Simulation summary

PbTh(AsO4)2 (C2/m) by r²SCAN -> Th 5f PDOS per atom integrated over occupied states 0.6, normalized first moment of the occupied Th 5f projected density of states about the VBM -2.19 eV, As 4s PDOS per atom integrated over occupied states 0.5, normalized first moment of the occupied As 4s projected density of states about the VBM -8.11 eV, As 4p PDOS per atom integrated over occupied states 1.2, normalized first moment of the occupied As 4p projected density of states about the VBM -4.51 eV
K2NdP5O15 (Cc) by r²SCAN -> bulk modulus B0 52 GPa
LaMoF6 (C2/m) by r2SCAN+U shifted to the HSE06 gap -> refractive index in the long-wavelength limit 1.62, clamped-ion dielectric permittivity ε(∞) 2.62, refractive index n (λ = 589 nm) 1.63, optical anisotropy Δn in the long-wavelength limit 0.068, birefringence at 589 nm 0.072, Abbe number 61
Ca5La (Amm2) by r²SCAN -> La 5d PDOS per atom integrated over occupied states 2.8, occupied La 5d band centre relative to EF -0.77 eV, La 4f PDOS per atom integrated over occupied states 0.1, occupied La 4f band centre relative to EF -0.57 eV
NbVMn4 (F-43m) by r²SCAN -> Drude plasma energy ħΩ_p 1.70 eV, r.m.s. Fermi speed 1.52 ×10⁵ m/s, λ × ρ0 28.2 ×10⁻¹⁶ Ω m²
HfNiBC (P4/nmm) by r²SCAN -> real permittivity ε′ at 633 nm -3.6, imaginary part of the dielectric function at 633 nm 16
Ca2PdPt4Sn3 (P-4m2) by r²SCAN -> lightness in the CIE L*a*b* color space 79, color coordinate a* 1, colour coordinate b* 10, chroma C* 10
La2GaN3 (C2/c), silicon atom occupying a gallium lattice site, reservoirs: phases into which the host would decompose by r2SCAN with HSE06 band edges -> formation energy with the Fermi level at midgap -0.50 eV
Zr3Fe4Ge2 (P-62m) by r²SCAN -> DOS at the Fermi level 0.72 per eV per atom
Sc2RhSi (Amm2) by r²SCAN -> shear modulus μ 42.2 GPa, elastic modulus (E) 112 GPa, Poisson's ratio σ 0.32, theoretical density 5.10 g/cm3, bulk modulus 97.4 GPa, A^U 2.4
Ti3TaZn (C2/m) by r²SCAN -> Drude plasma energy ħΩ_p 1.60 eV, r.m.s. Fermi speed 1.36 ×10⁵ m/s, λ × ρ0 28.9 ×10⁻¹⁶ Ω m², minimum plasma frequency 1.50 eV, maximum Drude plasma frequency 1.66 eV, resistivity–mean free path product along the best axis 27.4 ×10⁻¹⁶ Ω m²
C14H14N4O4 (P-1) by r2SCAN+rVV10 -> elastic tensor component C24 -7.3 GPa, elastic tensor component C25 -13.3 GPa, elastic tensor component C26 15.3 GPa, elastic tensor component C34 -4.9 GPa, elastic tensor component C35 -7.9 GPa, elastic tensor component C36 9.0 GPa
HfNb2Mo8 (C2/m) by r²SCAN -> absorption cross section per unit volume of a small sphere in water from 400 to 700 nm 10 μm²/μm³, absorption cross section per unit volume of a small sphere in water from 700 to 1350 nm 3.7 μm²/μm³
Pd5ZnAl6 (P2/m) by r²SCAN -> elastic tensor component C44 91.9 GPa, elastic tensor component C55 21.0 GPa, elastic tensor component C66 93.0 GPa, elastic tensor component C15 -1.8 GPa, elastic tensor component C25 0.9 GPa, elastic tensor component C35 -1.0 GPa
Sc4In3N7 (I4/mmm), at 3 gigapascals by DFT-LDA -> effective mass of electrons 0.28 m0
Y4GeTe3 (R-3m) by r²SCAN -> volume 29 Å³ per atom
Hf6MnGa2 (P-62m) by r²SCAN -> elastic tensor component C11 190 GPa, elastic tensor component C12 66.0 GPa, elastic tensor component C13 90.4 GPa, elastic tensor component C33 131 GPa, elastic tensor component C44 84.9 GPa
brannerite-type MnV2O6 (C2/m) by r2SCAN+U shifted to the HSE06 gap -> refractive index in the long-wavelength limit 2.46, clamped-ion dielectric permittivity ε(∞) 6.03, refractive index n (λ = 589 nm) 2.69, optical anisotropy Δn in the long-wavelength limit 0.288, birefringence at 589 nm 0.399, threshold energy for direct absorption of 1 per micrometer 2.36 eV
Si2(CN2)N2 (Aea2), tantalum atom occupying a carbon lattice site by DD-RSH-CAM (remark: further charges may be stable) -> no-phonon line energy for hole trapping by the defect in charge state 0 4.23 eV, E_rel (h⁺ capture at q = 0) 2.07 eV, mean phonon energy ħω for hole capture at q = 0 98 meV, lower bound on the HR factor for hole capture at charge 0 21.1, classical NMP hole-capture barrier (initial charge state 0) 0.57 eV, peak emission energy Eem for hole capture at charge 0 (if radiative) 2.16 eV
Ca2Se3 (P-1) by DFT-LDA -> volume 25 Å³ per atom
VPtAl2 (P4/mmm) by r²SCAN -> ρph(300 K) in the ab plane 13.45 μΩ·cm, 300 K lattice-scattering resistivity along c 18.25 μΩ·cm, λ 0.245, mean free path le of conduction electrons at 300 K 8.588 nm
AgCoF3 (C2/m) by r2SCAN+U -> nearest-neighbour Co–F distance 1.98 Å, nearest-neighbour Ag–F distance 2.40 Å
KMn2VCl8 (C2/m) by HSE -> largest absolute integrated magnetization in any Mn atomic sphere 4.40 Bohr magnetons, largest absolute integrated magnetization in any V atomic sphere 1.74 Bohr magnetons
SrPtGeSi (Cmcm) by r²SCAN -> spectral extent of optical hyperbolicity 0.00 eV, mean imaginary part of the interband dielectric function from 800 to 2500 nm 22
CsNaPuF6 (P-31c) by r²SCAN -> cohesive energy of the solid 4.64 eV atom⁻¹, theoretical density 4.27 g/cm3, formation energy E_f calculated with spin–orbit coupling (SOC) -3.502 eV atom⁻¹
AsPTe3 (C2/m) by HSE06+D3(BJ) -> computed lowest direct band-gap energy E_dir 0.246 eV
Ca3BN3 (P4/mmm) by HSE -> volume 15 Å³ per atom; vs experiment: volume = 14.78 Å³/atom (diffraction)
MgZnSn (F-43m) by r²SCAN -> nearest-neighbour Mg–Zn distance 2.76 Å, nearest-neighbour Zn–Sn distance 2.76 Å
Ag2CdSiTe2Se2 (C2), phosphorus atom occupying a silicon lattice site, at the allowed chemical potentials that minimize its formation energy by r2SCAN+rVV10 with HSE06 band edges (remark: further charges may be stable) -> defect formation energy of the +1 charge state for EF at the valence band edge 0.40 eV, defect formation energy of the 0 charge state for EF at the valence band edge 1.28 eV, defect formation energy of the -1 charge state for EF at the valence band edge 2.15 eV
PbSb2O6-type calcium metaantimonate, native oxygen interstitial by r2SCAN with HSE06 band edges -> (+/2+) thermodynamic transition level above the valence band edge 0.57 eV, (+/2+) thermodynamic transition level below the conduction band edge 4.21 eV, (0/+) thermodynamic transition level above the valence band edge 1.66 eV, donor ionization energy (0/+) 3.13 eV, (2−/0) thermodynamic transition level above the valence band edge 3.84 eV, (2−/0) thermodynamic transition level below the conduction band edge 0.94 eV
Zr4Ti4CdAg3 (I4mm) by SevenNet-l3i5 (machine-learned potential) -> bulk modulus B0 104 GPa
La2CuCoO6 (P21/c) by r2SCAN+U -> magnetic moment at the Cu site -0.87 Bohr magnetons, magnetic moment at the Co site 2.79 Bohr magnetons